Computed values

Formula; Space group; expt.; Method; Cell volume per atom [Å3/atom]
silver nickel oxide Ag2NiO2; C2/m, No. 12; volume 11.82 Å³/atom (diffraction); PBE; 12